Simulation summary

Formula & Space group & System & Theory & Remark & Result & experiment \\
\hline
SrGeTeO$_6$ & P312 & temperature: 300 & Boltzmann equation in the hybrid HSE06 & - & mean lattice thermal conductivity at 300 K by the Boltzmann equation in HSE06 10.23 W/(m K); lattice thermal conductivity in its worst direction at 300 K by the Boltzmann equation in HSE06 5.49 W/(m K); ratio of the best direction's lattice thermal conductivity to the worst's at 300 K by the Boltzmann equation in HSE06 2.29; mean width of the phonons, as a share of their frequency, at 300 K by the Boltzmann equation in HSE06 1.00 %; share of the lattice thermal conductivity that is tunnelling between modes at 300 K by the Boltzmann equation in HSE06 2.00 % & - \\
vanadium dioxide(M1) & - & temperature: 300 & Boltzmann equation in the hybrid HSE06 & without scattering by spins & mean lattice thermal conductivity at 300 K by the Boltzmann equation in HSE06 6.13 W/(m K); lattice thermal conductivity in its worst direction at 300 K by the Boltzmann equation in HSE06 5.64 W/(m K); ratio of the best direction's lattice thermal conductivity to the worst's at 300 K by the Boltzmann equation in HSE06 1.24 & thermal conductivity = 3.5 W/(m K) (polycrystal, 99% dense, 295 K, laser flash) \\